Computed values

PbSn3S4 in Pm | r2SCAN+rVV10 shifted to the HSE06 gap | n (λ = 589 nm, E nearly ⊥ ab) 4.37 | principal refractive index at 589 nm (9° from a) 4.68 | index of refraction along b at a wavelength of 589 nm 5.25
Cu5InF8 in I-4 | HISS | atomic volume 12.5 A^3/atom
IF3 in Pnma | r2SCAN+rVV10 | electric field gradient Vzz at I -223 ×10²¹ V/m² | ηQ(I) 0.11 | I NQCC (absolute value) 3715 MHz | I NQR frequency ν_NQR (highest line) 1112 MHz
AgTlCs2Br6 in Fm-3m | PBEsol | enthalpy of formation -1.03 eV/atom
BeMgTe2 (101) surface in I-42d, half a layer of Te termination above Be | r2SCAN+rVV10 | energy of occupied surface states above the valence band maximum 1.10 eV | isotropic surface stress f (tensile positive) 0.1 N/m
Ba10N5ClF4 in R-3m | r2SCAN | mh* (ab plane) 3.5 m_0
Ba6TeSe4 in Cmcm | r2SCAN+rVV10 | mean Ba Bader volume 31.7 Å³ | mean Te Bader volume 59.3 Å³ | mean Se Bader volume 43.0 Å³
SiP2O7 in P21, no spin | r2SCAN | atomic volume 9.8 A^3/atom [experimental value: SiP2O7 (P21/c): volume = 10.88 Å³/atom (diffraction)]
Ag2SeCl in P2_1/c | r2SCAN shifted to the HSE06 gap | principal refractive index at 589 nm (20° from a) 2.55 | index of refraction along b at a wavelength of 589 nm 2.93 | index of refraction at 589 nm for light polarized 27° from the c-axis 3.44
Al2PSb in P3m1, under biaxial strain of +1% in the (0001) plane | PBEsol | wavenumber of the lowest-lying optical phonon at the Brillouin zone centre (negative if imaginary) 64.75 cm-1
NiIr3 in R-3m | r2SCAN + SOC | Ni orbital magnetic moment (spin quantization axis along c) 0.062 μB
ZnMgCa in Pbcm | r2SCAN | bare intraband plasma frequency ħω_p 3.74 eV | smallest principal Drude plasma energy ħω_p 3.44 eV | energy of the lowest plasmon mode 10.81 eV | quasi-static Q_LSPR (−ε1/ε2) at 633 nm 1.5 | solar energy absorption of an opaque layer 24 % | fraction of daylight transmitted by a 10-nm-thick film 35 %